Simulation summary

| Compound | Symmetry | System | Functional | Remark | Result | expt. |
|---|---|---|---|---|---|---|
| LaCo2Ge2 | P4/nmm, No. 129 | - | DFT (r2SCAN) | - | mean Bader charge (La) 1.53 e; mean Bader charge (Co) -0.30 e; mean Bader charge (Ge) -0.47 e | - |
| Cu2AlTeSe2 | Cmc2_1, No. 36 | - | DFT (r2SCAN) | - | field gradient Vzz (Cu) -1.27 ×10²¹ V/m²; field gradient's asymmetry (Cu) 0.24; quadrupole coupling size (Cu) 6.73 MHz; highest NQR line (Cu) 3.40 MHz; field gradient Vzz (Al) -1.19 ×10²¹ V/m²; field gradient's asymmetry (Al) 0.71 | - |
| LaYRh4 | F-43m, No. 216 | - | DFT (r2SCAN) | - | unscreened plasma energy of free electrons 3.42 eV; lowest plasmon 10.22 eV; plasmonic quality −ε1/ε2 at 633 nm 0.48; sunlight absorbed by an opaque piece 35 %; daylight through a 10 nm film 22 %; mean interband ε2 from 800 to 2500 nm 59 | - |
| B2 PdAl | - | lattice fixed to that of PdGa | hybrid DFT (HSE06) | - | bulk modulus 142 GPa | - |
| La3IrAl3Si2(0001) | P-62m, No. 189 | Al3Si2-terminated, with La3Ir beneath | DFT (r2SCAN) | - | work function 4.8 eV | - |
| Se5S | P2/c, No. 13 | - | hybrid DFT (HSE06) | - | calculated band gap 1.9 eV | - |
| Gd2Ti2O7 | Fd-3m | - | r²SCAN+U | - | bulk modulus 201 GPa | bulk modulus 176 GPa (high-pressure X-ray diffraction) |
| BaAu2 | P6/mmm | - | DFT (r2SCAN) | without LO-TO splitting | highest zone-center phonon 106 cm-1 | - |
| Ba5Hg | C2/m, No. 12 | - | DFT (r2SCAN) | - | bulk modulus 10 GPa | - |
| K2Ag4Se3 | C2/m | - | hybrid DFT (HSE06) | - | calculated least direct gap 0.64 eV; calculated band gap with spin-orbit coupling 0.62 eV; calculated least direct gap with spin-orbit coupling 0.62 eV | - |
| FePb2TaO6 | I4/m, No. 87 | - | hybrid DFT (HSE06) | not the ground state | magnetic moment 0.5 μB/atom | - |
| LiYNpS4 | Imma, No. 74 | - | r²SCAN+rVV10 | - | calculated least direct gap 1.25 eV; calculated band gap with spin-orbit coupling 1.07 eV | - |
| Li4Ta3NbO12 | R3 | - | DFT (r2SCAN) | - | bulk modulus 129 GPa | - |
| SrLa3Al6Th4Si6O10 | R3m, No. 160 | - | DFT (r2SCAN) | - | formation energy -2.3 eV/atom | - |
| MoNi7 | Fm-3m, No. 225 | neutral nickel antisite on the molybdenum site (NiMo), 32-site supercell, μ_Ni at the Ni-rich limit | SevenNet-0 (machine-learned potential) | - | formation energy 0.2 eV | - |
| cubic GeV4S8 | - | - | DFT (r2SCAN) | - | mean linear thermal expansion (1000 K) 12.6 ppm/K; mean linear thermal expansion (1300 K) 12.6 ppm/K | - |
| DyMgSn | I4/mmm, No. 139 | - | DFT (r2SCAN) | - | plasma energy 3.2 eV; root mean square Fermi speed 0.53 ×10⁶ m/s; states of both spins at Fermi level 0.35 per eV per atom; electron phonon coupling lambda 0.21; transport electron phonon coupling 0.22; phonon energy below which half of the transport coupling lies 15 meV | - |
| CoPd2 | I4/mmm, No. 139 | - | DFT (r2SCAN) | - | unscreened plasma energy of free electrons 6.53 eV; least unscreened plasma energy over polarisations 5.80 eV; lowest plasmon 8.24 eV; plasmonic quality −ε1/ε2 at 633 nm 0.58; sunlight absorbed by an opaque piece 29 %; daylight through a 10 nm film 20 % | - |
| Ba7Pt(BO3)6 | R-3 | - | DFT (r2SCAN) | - | highest phonon frequency 1345 cm-1; highest longitudinal phonon frequency at gamma 1342 cm-1; mean phonon frequency 450 cm-1; Debye temperature of the mean phonon frequency 863 K; widest phonon gap 205 cm-1; zero point energy 83.7 meV/atom | - |
| glassy Hf12.5Al25O62.5 | - | yttrium substitutional on hafnium (YHf) | hybrid DFT (HSE06) | this method failed its lab check; a learned potential made the glass | standard deviation over sites of the transition level above valence band (0/-1) 0.19 eV | - |
| Mg2Cu | Fddd, No. 70 | slab: large | DFT (r2SCAN) | - | adsorption energy of Cl by r2SCAN -2.08 eV | - |
| ZnVO3(01-2) | P-1, No. 2 | terminated by 2 O, with ZnV, 2 O and VO2 beneath, from the bulk band edges | DFT (r2SCAN) | - | surface ionization energy 5.3 eV | - |
| Ni8Ir(100) | I4/mmm, No. 139 | terminated by 3 Ni, with Ni2Ir beneath | DFT (r2SCAN) | - | outer atoms move out from slab middle (Ni) -0.10 Å | - |
| silver tetrachloroaurate | C2/c | substitutional praseodymium impurity at the silver site, reservoirs: phases into which the host would decompose | r²SCAN+rVV10 with HSE06 band edges | - | formation energy with Fermi level at valence band top (charge +2) 0.17 eV; formation energy with Fermi level at valence band top (charge +1) 1.00 eV; formation energy with Fermi level at valence band top (charge 0) 2.53 eV | - |
| ZnAu2I4 | I-42m, No. 121 | - | r²SCAN with spin–orbit coupling | - | valence spin splitting 21 meV; valence spin splitting coefficient α 0.54 eV Å; conduction spin splitting 0.00 meV; conduction spin splitting coefficient α 0.06 eV Å | - |
| C5H4Br2CuN | P2_1/c, No. 14 | - | hybrid DFT (HSE06) | - | calculated least direct gap 3.13 eV; calculated band gap with spin-orbit coupling 2.86 eV | - |
| VO(PO4) | P4/n | V vacancy, in the growth that favours it most | r²SCAN+rVV10 with HSE06 band edges | further charges may be stable | formation energy with Fermi level at valence band top (charge +1) 6.27 eV; formation energy with Fermi level at valence band top (charge 0) 7.14 eV; formation energy with Fermi level at valence band top (charge -1) 8.61 eV; formation energy with Fermi level at valence band top (charge -2) 11.41 eV; formation energy with Fermi level at valence band top (charge -3) 14.46 eV; formation energy with Fermi level at valence band top (charge -4) 16.69 eV | - |
| Sr3Pd4Sn4 | C2/m, No. 12 | - | DFT (r2SCAN) | - | electrons per atom (filled shells, Pd 4d) 9.5; band centre from the Fermi level (filled shells, Pd 4d) -3.01 eV; electrons per atom (filled shells, Sn 5s) 1.5; band centre from the Fermi level (filled shells, Sn 5s) -7.44 eV; electrons per atom (filled shells, Sn 5p) 3.1; band centre from the Fermi level (filled shells, Sn 5p) -2.33 eV | - |
| Ge3SnO6 | R-3, No. 148 | - | DFT (r2SCAN) | doubtful | elastic constant C13 50.36 GPa; elastic constant C33 237.9 GPa; elastic constant C44 68.63 GPa; Poisson's ratio (Hill average) 0.238; longitudinal speed of sound in a polycrystal 6.482 km/s; transverse speed of sound in a polycrystal 3.802 km/s | - |
| Tm2V3Ge4(100) | P2_1/c, No. 14 | - | DFT (r2SCAN) | on (100), N next to Tm and V, H to V | barrier to splitting adsorbed NH3 in r2SCAN 0.87 eV; transition-state energy for splitting NH3 in r2SCAN -0.353 eV | - |
| BaPbLa2Ga2O8 | P2_1, No. 4 | - | DFT (r2SCAN) | - | volume 15 Å³/atom | - |
| RhCu5Zn6 | Cmmm | - | DFT (r2SCAN) | - | unscreened plasma energy of free electrons 6.34 eV; least unscreened plasma energy over polarisations 5.75 eV; lowest plasmon 13.23 eV; plasmonic quality −ε1/ε2 at 633 nm 1.4; sunlight absorbed by an opaque piece 25 %; daylight through a 10 nm film 39 % | - |